First-principles data

r²SCAN+rVV10 run on Ti3AlC(100) (Pm-3m) grown on aluminum antimonide (110) (F-43m) (remark: this method failed a lab check: work of separation) finished: separation work = 1.94 J/m2
r²SCAN+rVV10 run on LaRhBi2 in I4/mmm, No. 139 finished: 5d-projected electron count per La site in the occupied bands = 2.1, 4f-projected electron count per La site in the occupied bands = 0.2, centroid of the occupied La 4f PDOS (EF = 0) = -1.70 eV, 4d-projected electron count per Rh site in the occupied bands = 8.4, centroid of the occupied Rh 4d PDOS (EF = 0) = -2.53 eV, 6s-projected electron count per Bi site in the occupied bands = 1.7
r²SCAN+rVV10 shifted to the HSE06 gap run on AgHg5O6 in P-1 finished: RI (long-wavelength limit) = 2.57, high-frequency dielectric constant = 6.63, n at 589 nm = 2.76, optical anisotropy Δn in the long-wavelength limit = 0.320, birefringence Δn at 589 nm = 0.452, photon energy hν at the 1 per micron onset of direct absorption = 1.66 eV
MS2 run on gamma-MoC in P-6m2, +3% biaxial strain in the (10-10) plane, other dimensions held finished: calculated E_gap = 0.00 eV; vs expt.: unstrained MoC (phase not stated): band gap = 0 eV (a metal, no gap)
SevenNet-0 (machine-learned potential) run on ScWFe in Imma, No. 74 finished: cell volume per atom = 16.7 A^3/atom
r²SCAN+U run on RaCuCmO2(BO3) in P4bm finished: Cu-site μ_spin magnitude (incl. SOC) = 0.59 μB, abs(ms) on Cm (SOC) = 6.34 μB
r2SCAN run on Hf2Zr2O in P4/mmm, No. 123 finished: Hf–O nearest-neighbor distance = 2.22 Å, Zr–O nearest-neighbor distance = 2.28 Å, Hf–Zr nearest-neighbor distance = 3.18 Å
HISS run on Au3Cu in Pm-3m, No. 221, +2.4% shear strain between [110] and [001] (remark: without LO-TO splitting) finished: ω_max(Γ) = 160 1/cm
r²SCAN+SOC run on kesterite Cu2BeSnSe4 (remark: The undoped crystal's own electrons and holes change the coefficient by 10 μV/K or more up to 10¹⁸ per cm³ at 600 K and up to 10¹⁹ at 900 K, and the second set's often at heavier doping and lower temperature too. Those values, of which some even have their sign reversed, hang on the gap, and on giving electrons and holes the same relaxation time. r2SCAN usually makes a gap too narrow. HSE06 gives these bands a gap of 1.12 eV) finished: intrinsic thermopower at 300 K = -559 μV/K, intrinsic thermopower at 600 K = -268 μV/K, intrinsic thermopower at 900 K = -170 μV/K
r2SCAN run on Ti2CuZn3 in Pmm2, No. 25 (remark: metallic, and in good metals electrons carry most of the heat) finished: bulk/shear modulus ratio = 1.65, speed of sound (longitudinal) = 5.69 km/s, transverse speed of sound = 3.29 km/s, mean sound speed = 3.66 km/s, TD = 446 K, κ_min = 1.1 W/(m·K)
r²SCAN+SOC run on AgSn4Se5 in I4/m, No. 87, (110) facet, 13.0 Å film (remark: doubtful: it includes the strain energy of another functional's geometry) finished: surface energy γ = 0.26 J/m2
r2SCAN run on Nowotny–Juza lithium zinc nitride finished: formation energy from the elements = -0.39 eV/atom; vs expt.: formation enthalpy = -137 kJ/mol (powder, high-temperature oxide melt drop solution calorimetry)
r²SCAN+U run on MgCrF5 in Immm, No. 71 finished: average Bader charge of Mg = 1.82 e, average Bader charge of Cr = 2.10 e, average Bader charge of F = -0.78 e
HSE06 run on LaNd3O6 in R-3 (remark: 4f levels left out) finished: calculated Eg^dir = 5.01 eV
r²SCAN shifted to the HSE06 gap run on YSbO4 in P-1, No. 2 finished: RI at 589 nm (26° from the c axis) = 1.94, RI at 589 nm (vibration direction 37° from b) = 1.97, refractive index at 589 nm in a direction 15° from the a axis = 1.99
r²SCAN+rVV10 run on RbNiThS3 in Cmcm, No. 63 finished: net magnetization = 0.00 μB/atom